First-principles data

Within r²SCAN, La₂CI [R-3m, #166] is found to have a V/N of 27.3 Å³/atom.
Within PBE+D3(BJ), a nanosheet of 1T-HfSe₂ (5L) is found to have an energy of cleavage of 0.47 J/m2.
Within r²SCAN+rVV10, PbC6ClF [P1] is found to have a ρ of 4.38 g/cc, a formation energy ΔEcp relative to the most competing phases of 68 meV atom⁻¹ and a cohesion energy of 6.36 eV/atom.
SnS containing 10^18.4 Na atoms/cm³, grown at 300 °C and anion richness 1 (0 = anion-poor, 1 = anion-rich) was studied in r²SCAN, where its log10 p (cm^-3) equals 19.45 and its supersaturation (μ − μ_sat) equals -0.305 eV.
CaZnSi₂O₆ clinopyroxene was studied in an optimally tuned hybrid with spin-orbit coupling, where its calculated bandgap equals 7.81 eV.
Hg3SnF6 [P-1] was studied in HSE06, where its calculated minimum direct band gap equals 2.82 eV.
LiAgS [P4₂/ncm, #138] was studied in r²SCAN, where its ρ equals 4.31 g/cc, its formation energy ΔEcp relative to the most competing phases equals -8 meV atom⁻¹ and its cohesion energy equals 3.29 eV/atom.
tetragonal CsN₃ [I4/mcm, #140] was studied in the RPA on formation and cohesion (on PBE's orbitals), where its RPA-calculated E_form equals -0.03 eV/atom and its RPA cohesive energy equals 3.81 eV/atom. Measurements on CsN3 (I4/mcm) find a formation enthalpy of -9.92 kJ/mol, or -0.0257 eV/atom.
Within r²SCAN+rVV10, BaZr₂N₃I [P4/nmm, #129] is found to have a formation enthalpy of -1.73 eV/atom.
Within r²SCAN+rVV10, K2PdAs2 [Cmcm] (remark: without LO-TO splitting) is found to have a top zone-centre optical mode of 287 cm-1.
Within GGA-PBEsol, TiRh₂In [Fm-3m, #225] is found to have a N(E) within ~0.2 eV of EF of 0.931 states/eV per atom and an average Fermi velocity of 2.468 10⁵ m/s.
Within r²SCAN, Mn₃Si [Pm-3m, #221] is found to have a V/N of 12.3 Å³/atom. As measured, Mn3Si (Fm-3m) has a volume of 11.67 Å³/atom (diffraction).